r²SCAN+U+rVV10 gives iron oxide (Fe11O12) (space group P-1, triclinic) an energy of formation of -1.48 eV/atom.
WC predicts that barium niobium phosphide (BaNbP2) (space group R-3m, rhombohedral) has a density of states within about 0.2 eV of the Fermi level of 0.656 states/eV per atom and a mean Fermi velocity of 3.481 10⁵ m/s.
r2SCAN predicts that Sc6As2SeS3 (space group C2/m, monoclinic) has an energy of formation of -1.91 eV/atom.
r2SCAN predicts that the La-Pt-Sn compound La3Pt2Sn4 (space group C2/m, monoclinic) has a states at the Fermi level per eV per atom of its element (La 5d) of 0.52, a states at the Fermi level per eV per atom of its element (La 4f) of 0.073, a states at the Fermi level per eV per atom of its element (Pt 5d) of 0.24, a states at the Fermi level per eV per atom of its element (Sn 5s) of 0.017 and a states at the Fermi level per eV per atom of its element (Sn 5p) of 0.34.
LDA predicts that the Zr-Ni-Cu-Al compound ZrNiCuAl (space group F-43m, cubic) has a density of states within about 0.2 eV of the Fermi level of 0.451 states/eV per atom and a mean Fermi velocity of 3.802 10⁵ m/s.
r2SCAN predicts that CaPdC2O6 (space group R-3, rhombohedral) has a nearest neighbours (C–O) of 1.29 Å, a nearest neighbours (Pd–O) of 2.24 Å and a nearest neighbours (Ca–O) of 2.35 Å.
r²SCAN+rVV10 predicts that NiPtO4 (space group P-3m1) (-2% uniaxial strain along [0001]) has a volume of 10.4 Å³/atom.
HSE06 + spin-orbit coupling gives the In0.5Al0.3125Ga0.1875As/In0.125Ga0.875As0.125Sb0.875 interface (substrate: InP(001)) an electron barrier from the first layer into the second of 0.421 eV, a hole barrier from the first layer into the second of -1.02 eV, a calculated first layer's gap of 1.11 eV and a calculated second layer's gap of 0.517 eV.
r2SCAN predicts that strontium magnesium gold germanide (Sr2MgAu4Ge3) (space group P-4m2, tetragonal) has a field gradient Vzz (Sr) of 1.96 ×10²¹ V/m², a field gradient's asymmetry (Sr) of 0.41, a quadrupole coupling size (Sr) of 14.4 MHz, a highest NQR line (Sr) of 2.38 MHz, a field gradient Vzz (Mg) of 0.20 ×10²¹ V/m² and a field gradient's asymmetry (Mg) of 0.00.
r2SCAN predicts that calcium iridium germanide (CaIr2Ge2) (space group I4/mmm, tetragonal) has a mean phonon frequency (Ca) of 164 cm-1, a mean phonon frequency (Ir) of 129 cm-1 and a mean phonon frequency (Ge) of 211 cm-1.
OFR2 gives the Cr-Pt compound CrPt3 (space group P6_3/mmc, hexagonal) (parallel spins) a largest spin moment on one atom of 2.809 μB. As measured, CrPt3 (Pm-3m) has an ordered moment of 2.88 μB (for Cr, polarized neutron diffraction).
r²SCAN+rVV10 gives C18H12F4MnN2O6 (space group P-1) a mean electron mass of 3.90 m_e.
r2SCAN gives Li6O(AsO4)Br (space group F-43m) a nearest neighbours (As–O) of 1.69 Å, a nearest neighbours (Li–O) of 1.95 Å and a nearest neighbours (Li–Br) of 2.98 Å.
MACE-MPA-0 (machine-learned potential) gives a (1 1 0) slab of palladium thallium chloride (PdTl2Cl6) (space group Fm-3m, cubic) (13.7 Å slab) a surface energy of 0.07 J/m2.
HSE06 + spin-orbit coupling predicts that hole transport in magnesium zinc nitride (Mg2ZnN2) (space group I4/mmm, tetragonal) has a Seebeck coefficient at 900 K (doping 1e+18 per cm³) of 775 μV/K, a Seebeck coefficient at 900 K (doping 1e+19 per cm³) of 605 μV/K, a Seebeck coefficient at 900 K (doping 1e+20 per cm³) of 407 μV/K and a Seebeck coefficient at 900 K (doping 1e+21 per cm³) of 212 μV/K.
r²SCAN+rVV10 gives Hg3PCl3 (space group P-3m1, trigonal) a mean Bader charge (Hg) of 0.59 e, a mean Bader charge (P) of -0.08 e and a mean Bader charge (Cl) of -0.57 e.